Simulation summary

Q: What does r2SCAN+U+rVV10 give for paramelaconite (Cu4O3)?
A: The shear modulus of elasticity is 20 GPa and the Young's modulus is 57 GPa.

Task: estimate the r2SCAN with HSE06 band edges result for substitutional S on the F site in rhombohedral DyFO (remark: further charges may be stable).
Answer: 300 K emission peak width (FWHM) for capture of a CBM electron by the 0 charge state 0.66 eV

Task: estimate the r2SCAN+U result for BaMnO6Pu (P-31c, No. 163).
Answer: modulus of the Mn atomic spin moment with SO coupling 2.60 μB, modulus of the Pu atomic spin moment with SO coupling 2.00 μB and total spin magnetic moment with spin-orbit coupling 4.89 μB per formula unit

Task: estimate the r2SCAN+SOC result for C22H28Cd2Cl2N4O6 (P-1).
Answer: spin splitting of the valence band 0.00 meV, valence-band spin-splitting coefficient α 0.00 eV Å, conduction-band spin splitting Δc 0.00 meV and spin-splitting coefficient αCB 0.00 eV Å

Q: What does r2SCAN meta-GGA give for the Al4Si2Th(1 3 0) surface (Cmmm, No. 65)?
A: The surface energy σ is 1.0 J m-2.

Q: What does r2SCAN+rVV10 give for CeGeI6 (C2/m, No. 12)?
A: The electric field gradient (EFG) Vzz at germanium nuclei is 3.93 ×10²¹ V/m², the germanium electric field gradient (EFG) asymmetry parameter is 0.42, the unsigned quadrupole coupling constant (QCC) of Ge is 18.6 MHz and the highest nuclear quadrupole resonance frequency of germanium is 3.06 MHz.

Q: What does GLLB-SC give for S4Se2Sn2Zr (Cm, No. 8)?
A: The hole conductivity effective mass (directional harmonic mean) is 0.477 m₀.

Task: estimate the r2SCAN+SOC result for holes in Cu2S4SnZn (P-42c, No. 112) (remark: The undoped crystal's own electrons and holes change the coefficient by 10 μV/K or more up to 10¹⁸ per cm³ at 600 K and up to 10¹⁹ at 900 K, and the second set's often at heavier doping and lower temperature too. Those values, of which some even have their sign reversed, hang on the gap, and on giving electrons and holes the same relaxation time. r2SCAN usually makes a gap too narrow. HSE06 gives these bands a gap of 1.28 eV).
Answer: maximum PF/τ at room temperature 16 ×10¹⁰ W/(m K² s), maximum PF/τ at 600 K 38 ×10¹⁰ W/(m K² s) and maximum PF/τ at 900 K 54 ×10¹⁰ W/(m K² s)

Q: What does r2SCAN with HSE06 band edges give for a Mn-site vacancy in AlMnSi (I4mm, No. 107) (at the allowed chemical potentials that minimize its formation energy) (remark: further charges may be stable)?
A: The defect formation energy at mid-gap is 1.76 eV.

Task: estimate the derived from HSE06, and from the study of self-trapping (r2SCAN, with the carrier's self-interaction removed), with any spin-orbit correction result for Dy10TiSi9O34 (Cm) (remark: 4f levels left out).
Answer: calculated conduction band minimum relative to the small hole polaron level, with any spin-orbit correction to Eg 0.97 eV

Q: What does HSE06 hybrid DFT give for O5TiW (C2/c, No. 15) (remark: doubtful: it includes the strain energy of another functional's geometry)?
A: The E_form is -2.5 eV per atom.

Q: What does r2SCAN+rVV10 give for F5H9N3Ta (P21/c, No. 14)?
A: The energy above the convex hull is 0.0 meV/atom, the cohesive energy is 4.20 eV per atom, the density ρ is 3.72 g/cc and the spin-orbit-corrected formation energy per atom is -1.521 eV per atom.

Q: What does r2SCAN+SOC give for CaCeLi2S4 (P2/m, No. 10)?
A: The r2SCAN gap with SOC is 1.04 eV.

Task: estimate the r2SCAN+rVV10 result for rock-salt NTh.
Answer: mean atomic volume 17 Å³ per atom
In the lab, NTh (Fm-3m) shows a volume of 17.07 Å³/atom (diffraction).

Q: What does r2SCAN meta-GGA give for CoNiPt (P21/m, No. 11)?
A: The local magnetic moment on Co is 2.08 μB, the local magnetic moment on Ni is 0.91 μB and the local magnetic moment on Pt is 0.35 μB.

Task: estimate the r2SCAN+rVV10 shifted to the HSE06 gap result for La2Mn2Se5 (Ima2).
Answer: RI (long-wavelength limit) 2.70, ε_inf 7.26, index of refraction n for 589 nm light 3.10, optical birefringence (λ → ∞) 0.094, birefringence (λ = 589 nm) 0.226 and threshold energy for direct absorption of 1 per micrometer 1.97 eV